Computed values

Pd6Ni (space group C2/m); PBEsol+DMFT; γ: 42.546 mJ/(mol K²)
monoclinic Ti2Ni4Ga3 (space group No. 12); r²SCAN; hull distance: 72 meV/atom; cohesive energy (E_coh): 4.52 eV/atom; DOS at the Fermi level: 0.60 per eV per atom; bare electronic specific heat coefficient γ: 12.69 mJ/(mol K²); crystal density: 7.64 g/cm³
TiAu3Zn (space group C2/m); r²SCAN; hull distance: 78 meV/atom; cohesive energy (E_coh): 3.59 eV/atom; DOS at the Fermi level: 0.40 per eV per atom; bare electronic specific heat coefficient γ: 4.70 mJ/(mol K²); crystal density: 14.12 g/cm³; heat of formation with spin-orbit effects included: -0.329 eV/atom
tetragonal CaEu2AsCl3 (space group No. 123); r2SCAN+rVV10; hull distance: 28 meV/atom; cohesive energy (E_coh): 4.33 eV/atom; DOS at the Fermi level: 0.06 per eV per atom; bare electronic specific heat coefficient γ: 0.98 mJ/(mol K²); crystal density: 4.34 g/cm³
monoclinic Sc6C3S (space group No. 11); r²SCAN; hull distance: 71 meV/atom; cohesive energy (E_coh): 5.90 eV/atom; DOS at the Fermi level: 0.33 per eV per atom; bare electronic specific heat coefficient γ: 7.8 mJ/(mol K²); crystal density: 3.39 g/cm³
L12 TiCo3 (space group No. 221), -3% biaxial strain in the (110) plane; PBEsol+DMFT; γ: 19.868 mJ/(mol K²)
Tl2PdAs4Se6S2 (space group P-1); r2SCAN+rVV10, harmonic, at constant volume; molar heat capacity at constant volume at 298 K (harmonic, r²SCAN): 354 J/(mol K)
orthorhombic Ba2PdPtBi4 (space group No. 38); r2SCAN+rVV10; hull distance: 2 meV/atom; cohesive energy (E_coh): 3.91 eV/atom; DOS at the Fermi level: 0.34 per eV per atom; bare electronic specific heat coefficient γ: 6.40 mJ/(mol K²); crystal density: 9.60 g/cm³; heat of formation with spin-orbit effects included: -0.724 eV/atom
tetragonal LiZnSc4Ni2 (space group No. 123); PBEsol+DMFT; γ: 14.656 mJ/(mol K²)
tetragonal HfRuIr2 (space group No. 123); r²SCAN; hull distance: 62 meV/atom; cohesive energy (E_coh): 7.37 eV/atom; DOS at the Fermi level: 1.04 per eV per atom; bare electronic specific heat coefficient γ: 9.80 mJ/(mol K²); crystal density: 18.08 g/cm³; heat of formation with spin-orbit effects included: -0.651 eV/atom
monoclinic Sr3CaIr2O9 (space group No. 14); r²SCAN; C_v(50 K): 60 J/(mol K); C_v(100 K): 146 J/(mol K); C_v(200 K): 252 J/(mol K); C_v(298 K): 303 J/(mol K); C_v(600 K): 352 J/(mol K); C_v(1000 K): 366 J/(mol K)
rhombohedral Zr3NbC4 (space group No. 166); r2SCAN, quasi-harmonic to first order, at constant pressure, with the electrons' part, if any; r2SCAN-calculated heat capacity Cp at 300 K: 153.6 J/(mol K)
Y7Fe2Te2 (space group Imm2); r²SCAN; hull distance: 54 meV/atom; cohesive energy (E_coh): 4.41 eV/atom; DOS at the Fermi level: 0.34 per eV per atom; bare electronic specific heat coefficient γ: 8.7 mJ/(mol K²); crystal density: 5.47 g/cm³; heat of formation with spin-orbit effects included: -0.528 eV/atom
MnP-type NiSi (space group Pnma), +1.5% biaxial strain in the (001) plane; PBEsol+DMFT; γ: 1.256 mJ/(mol K²); vs observed: unstrained NiSi (Pnma): Sommerfeld coefficient 1.73 mJ/(mol K²)
TbCoSn2 (space group P21/m); PBEsol+DMFT at 600 K with a fixed double counting (remark: 4f levels left out); relative DMFT spectral weight of the magnetic ions at the poorer gap edge (taken as 0 for no gap or a gap set by a wide band): 0.00 %; electronic heat capacity coefficient by DMFT: 6.96 mJ/(mol K²)
monoclinic Ca4PtAu (space group No. 15); r²SCAN; hull distance: 32 meV/atom; cohesive energy (E_coh): 3.62 eV/atom; DOS at the Fermi level: 0.52 per eV per atom; bare electronic specific heat coefficient γ: 7.32 mJ/(mol K²); crystal density: 5.27 g/cm³; heat of formation with spin-orbit effects included: -0.700 eV/atom
Ni2InGa5 (space group Immm); r²SCAN; hull distance: 112 meV/atom; cohesive energy (E_coh): 3.41 eV/atom; DOS at the Fermi level: 0.32 per eV per atom; bare electronic specific heat coefficient γ: 6.00 mJ/(mol K²); crystal density: 7.67 g/cm³
tetragonal Ti2Ge (space group No. 129); r²SCAN; hull distance: 25 meV/atom; cohesive energy (E_coh): 5.06 eV/atom; DOS at the Fermi level: 0.66 per eV per atom; bare electronic specific heat coefficient γ: 4.65 mJ/(mol K²); crystal density: 5.70 g/cm³
monoclinic Ti7Cr6 (space group No. 12); r²SCAN; hull distance: 153 meV/atom; cohesive energy (E_coh): 3.98 eV/atom; DOS at the Fermi level: 0.82 per eV per atom; bare electronic specific heat coefficient γ: 25.0 mJ/(mol K²); crystal density: 5.42 g/cm³
tetragonal VW (space group No. 129); r²SCAN; hull distance: 19 meV/atom; cohesive energy (E_coh): 6.38 eV/atom; DOS at the Fermi level: 0.90 per eV per atom; bare electronic specific heat coefficient γ: 4.24 mJ/(mol K²); crystal density: 13.4 g/cm³; heat of formation with spin-orbit effects included: -0.053 eV/atom
trigonal TaV2N3 (space group No. 157); PBEsol+DMFT; γ: 7.596 mJ/(mol K²)
monoclinic La5Sn3N (space group No. 12); r²SCAN; hull distance: 7 meV/atom; cohesive energy (E_coh): 4.86 eV/atom; DOS at the Fermi level: 0.27 per eV per atom; bare electronic specific heat coefficient γ: 5.67 mJ/(mol K²); crystal density: 6.62 g/cm³; heat of formation with spin-orbit effects included: -1.065 eV/atom
melt-quenched amorphous SiOxNy (O:N = 79:21); r2SCAN+rVV10 (remark: a learned potential made the glass); lattice vibrational entropy at 300 K: 1.55 k_B per atom; zero-point vibrational energy: 106 meV/atom
tetragonal VZrCN (space group No. 129); PBEsol+DMFT; γ: 5.336 mJ/(mol K²)